Simulation summary

Cu2O, doped with 10^18 cm⁻³ Na, grown at 600 °C with anion share 0.2 and 10^−2 bar of hydrogen, annealed at 400 °C
functional: VASP (PBEsol)
remark: hydrogen from H2 or its compound with the anion, whichever gives it the lower chemical potential
EA − EV: 0.145 eV

rock-salt potassium fluoride
functional: PBEsol
remark: without LO-TO splitting
top zone-centre optical mode: 184 cm⁻¹
expt.: highest zone-centre phonon = 185.8 cm⁻¹